DFT results

crystal  space group  functional  remark  result  experimental value
LaAu2As2  No. 63  r2SCAN  -  energy above the hull (EAH) 41 meV/atom; cohesive energy 4.01 eV atom⁻¹; total DOS at the Fermi energy 0.33 per eV per atom; bare electronic specific heat coefficient γ 3.95 mJ/(mol K²); mass per unit volume 10.54 g/cc; formation enthalpy with spin-orbit coupling -0.713 eV atom⁻¹  -
TaRuB  No. 51  r2SCAN  -  energy above the hull (EAH) 15 meV/atom; cohesive energy 7.48 eV atom⁻¹; total DOS at the Fermi energy 0.53 per eV per atom; bare electronic specific heat coefficient γ 3.72 mJ/(mol K²); mass per unit volume 13.41 g/cc; formation enthalpy with spin-orbit coupling -0.672 eV atom⁻¹  -
SnTi2Se6  No. 148  PBEsol+DMFT  -  Sommerfeld parameter γ 5.040 mJ/(mol K²)  -
In3Te4  No. 215  r2SCAN+rVV10  -  energy above the hull (EAH) 90 meV/atom; cohesive energy 2.90 eV atom⁻¹; total DOS at the Fermi energy 0.50 per eV per atom; bare electronic specific heat coefficient γ 8.26 mJ/(mol K²); mass per unit volume 5.51 g/cc; formation enthalpy with spin-orbit coupling -0.333 eV atom⁻¹  -
C15 CaNi2  Fd-3m  PBEsol, quasi-harmonic to first order, at constant pressure, with the electrons' part, if any  -  isobaric heat capacity Cp at 300 K (PBEsol) 73.5 J/(mol K)  -
Ni2SiO4  Fd-3m  r2SCAN+U, quasi-harmonic to first order, at constant pressure, with the electrons' part, if any  -  heat capacity at constant pressure at 300 K (r2SCAN+U) 122.5 J/(mol K)  heat capacity = 120.8 J/(mol K) (298.15 K, evaluated compilation)
bis(thiourea) cadmium thiocyanate (Cd(CH4N2S)2(SCN)2)  No. 2  r2SCAN+rVV10  -  heat capacity at constant volume (50 K) 90 J/(mol K); heat capacity at constant volume (100 K) 161 J/(mol K); heat capacity at constant volume (200 K) 246 J/(mol K); heat capacity at constant volume (298 K) 306 J/(mol K); heat capacity at constant volume (600 K) 407 J/(mol K); heat capacity at constant volume (1000 K) 472 J/(mol K)  -
Cs2LiScCl6  No. 166  r2SCAN+rVV10  -  50 K vibrational entropy 61 J/(mol K); 100 K vibrational entropy 155 J/(mol K); 200 K vibrational entropy 293 J/(mol K); 298 K vibrational entropy 385 J/(mol K); 600 K vibrational entropy 554 J/(mol K); 1000 K vibrational entropy 680 J/(mol K)  -
TiNiSi-type ScRuSi  -  r2SCAN  -  energy above the hull (EAH) 32 meV/atom; cohesive energy 5.93 eV atom⁻¹; total DOS at the Fermi energy 0.81 per eV per atom; bare electronic specific heat coefficient γ 5.73 mJ/(mol K²); mass per unit volume 6.04 g/cc  Sommerfeld coefficient = 12.09 mJ/(mol K²) (from 1.8 to 6 K, from the heat capacity, on a polycrystal)
Ag2InGaTe4  No. 82  self-consistent phonons (a learned potential corrected by r2SCAN+rVV10, on DFT's structure as the potential relaxed it when warm)  -  lattice vibrational entropy at T = 300 K (SCPH, ML force field corrected to r2SCAN) 368.8 J/(mol K); SCPH phonon free energy at 300 K using a machine-learned potential corrected to r2SCAN -63.6 meV/atom; SCPH volume V at T = 300 K with an interatomic potential corrected to the r2SCAN level 31.99 Å3/atom; degree of anharmonicity at 300 K (SCPH, machine-learned potential corrected to r2SCAN+rVV10) 0.291  -
Fe3Ni6Zn  No. 11  r2SCAN  -  energy above the hull (EAH) 34 meV/atom; cohesive energy 4.45 eV atom⁻¹; total DOS at the Fermi energy 0.59 per eV per atom; bare electronic specific heat coefficient γ 13.9 mJ/(mol K²); mass per unit volume 8.72 g/cc  -
Ti2MoGe2  No. 127  r2SCAN  -  energy above the hull (EAH) 0.0 meV/atom; cohesive energy 5.14 eV atom⁻¹; total DOS at the Fermi energy 0.32 per eV per atom; bare electronic specific heat coefficient γ 3.80 mJ/(mol K²); mass per unit volume 7.19 g/cc  -
Hf2PdGa  No. 123  r2SCAN  -  energy above the hull (EAH) 127 meV/atom; cohesive energy 5.43 eV atom⁻¹; total DOS at the Fermi energy 0.62 per eV per atom; bare electronic specific heat coefficient γ 5.88 mJ/(mol K²); mass per unit volume 12.38 g/cc; formation enthalpy with spin-orbit coupling -0.517 eV atom⁻¹  -
Au7GaBi2  No. 115  r2SCAN  -  energy above the hull (EAH) 80 meV/atom; cohesive energy 3.11 eV atom⁻¹; total DOS at the Fermi energy 0.35 per eV per atom; bare electronic specific heat coefficient γ 8.3 mJ/(mol K²); mass per unit volume 14.88 g/cc; formation enthalpy with spin-orbit coupling 0.042 eV atom⁻¹  -
CuAgGa2O4  No. 10  PBEsol  -  mean linear expansion coefficient α at 300 K 7.420 ppm/K; thermodynamic Grüneisen parameter γth at 300 K 1.190; constant-pressure heat capacity at 300 K 159.20 J/(mol K); S(298.15 K) 177.68 J/(mol K)  -
Ba3GaBi  No. 12  r2SCAN+rVV10  -  energy above the hull (EAH) 90 meV/atom; cohesive energy 3.18 eV atom⁻¹; total DOS at the Fermi energy 0.19 per eV per atom; bare electronic specific heat coefficient γ 2.30 mJ/(mol K²); mass per unit volume 5.48 g/cc; formation enthalpy with spin-orbit coupling -0.727 eV atom⁻¹  -
YZrGa3  No. 63  r2SCAN  -  energy above the hull (EAH) 28 meV/atom; cohesive energy 4.39 eV atom⁻¹; total DOS at the Fermi energy 0.39 per eV per atom; bare electronic specific heat coefficient γ 4.60 mJ/(mol K²); mass per unit volume 6.43 g/cc  -
IrCoSi  No. 129  PBEsol+DMFT  -  Sommerfeld parameter γ 10.815 mJ/(mol K²)  -
Ag2ZnSiTe2S2  No. 5  harmonic phonons in HSE06 (as a correction to r2SCAN's)  -  HSE06 vibrational entropy S_vib at 298 K 309.6 J/(mol K); HSE06 harmonic constant-volume heat capacity CV at 298 K 184.8 J/(mol K); upper edge divided by lower edge of the lowest-frequency gap in the HSE06 phonon spectrum (set to 1 without a gap) 1.07; highest zone-centre mode wavenumber from HSE06 neglecting LO/TO splitting 496 1/cm; HSE06 most negative phonon frequency (0 if no imaginary modes) 0 1/cm; lowest ω_opt(Γ) from HSE06 (< 0 if imaginary) 45 1/cm  -
PdGa2  No. 225  PBEsol  -  minimum optical phonon frequency ω_min at the Γ point (imaginary modes negative) 160.0 1/cm; mean linear expansion coefficient α at 300 K 12.02 ppm/K; thermodynamic Grüneisen parameter γth at 300 K 1.671; constant-pressure heat capacity at 300 K 74.01 J/(mol K); S(298.15 K) 118.05 J/(mol K)  -
Ta2WVTe8  No. 156  PBEsol+DMFT  -  Sommerfeld parameter γ 37.50 mJ/(mol K²)  -
Cu5InSi  No. 123  r2SCAN  -  energy above the hull (EAH) 95 meV/atom; cohesive energy 3.77 eV atom⁻¹; total DOS at the Fermi energy 0.30 per eV per atom; bare electronic specific heat coefficient γ 5.04 mJ/(mol K²); mass per unit volume 7.94 g/cc  -
Hf4Zn2Al5  P2/m  r2SCAN  -  energy above the hull (EAH) 112 meV/atom; cohesive energy 4.58 eV atom⁻¹; total DOS at the Fermi energy 0.41 per eV per atom; bare electronic specific heat coefficient γ 10.8 mJ/(mol K²); mass per unit volume 8.33 g/cc; formation enthalpy with spin-orbit coupling -0.367 eV atom⁻¹  -
Ag3Zn7Al  No. 156  r2SCAN  -  energy above the hull (EAH) 84 meV/atom; cohesive energy 2.00 eV atom⁻¹; total DOS at the Fermi energy 0.26 per eV per atom; bare electronic specific heat coefficient γ 6.8 mJ/(mol K²); mass per unit volume 7.63 g/cc  -
amorphous Al0.46Ba0.38Hf0.16O1.39  -  r2SCAN+rVV10  a learned potential made the glass  vibrational entropy at 300 K 2.62 k_B per atom; vibrational zero-point energy 69.6 meV/atom  -
1T-VS2  P-3m1  r2SCAN+DMFT at 600 K with a fixed double counting  -  smaller of the magnetic-ion shares of the valence and conduction band edge states in DMFT, taken as 0 when no gap exists or a wide band sets it 0.00 %; electronic heat capacity coefficient by DMFT 9.6 mJ/(mol K²)  -
Y3Ni3Si  No. 12  r2SCAN  -  energy above the hull (EAH) 29 meV/atom; cohesive energy 4.97 eV atom⁻¹; total DOS at the Fermi energy 0.75 per eV per atom; bare electronic specific heat coefficient γ 12.32 mJ/(mol K²); mass per unit volume 5.85 g/cc  -
SrLaAsTe  No. 160  r2SCAN+rVV10  -  heat capacity at constant volume (50 K) 46.8 J/(mol K); heat capacity at constant volume (100 K) 80.0 J/(mol K); heat capacity at constant volume (200 K) 94.0 J/(mol K); heat capacity at constant volume (298 K) 97.2 J/(mol K); heat capacity at constant volume (600 K) 99.2 J/(mol K); heat capacity at constant volume (1000 K) 99.6 J/(mol K)  -
GaB2NSb2  No. 156  PET-OMAD-S (machine-learned potential)  -  S(298.15 K) 129.48 J/(mol K)  -
RbLaO2  R-3m  PBEsol  -  minimum optical phonon frequency ω_min at the Γ point (imaginary modes negative) 62.14 1/cm; mean linear expansion coefficient α at 300 K 13.58 ppm/K; in-plane (⊥ c) coefficient of linear thermal expansion at 300 K 9.952 ppm/K; c-axis coefficient of thermal expansion (CTE) at 300 K 20.83 ppm/K; thermodynamic Grüneisen parameter γth at 300 K 1.451; constant-pressure heat capacity at 300 K 92.32 J/(mol K)  -
Y5GaBi2  No. 62  r2SCAN+rVV10  -  energy above the hull (EAH) 0.0 meV/atom; cohesive energy 4.56 eV atom⁻¹; total DOS at the Fermi energy 0.43 per eV per atom; bare electronic specific heat coefficient γ 8.08 mJ/(mol K²); mass per unit volume 6.86 g/cc; formation enthalpy with spin-orbit coupling -0.815 eV atom⁻¹  -
YBiO3  No. 161  r2SCAN  -  50 K vibrational entropy 14.5 J/(mol K); 100 K vibrational entropy 40.0 J/(mol K); 200 K vibrational entropy 89.0 J/(mol K); 298 K vibrational entropy 128.0 J/(mol K); 600 K vibrational entropy 207.5 J/(mol K); 1000 K vibrational entropy 269.0 J/(mol K)  -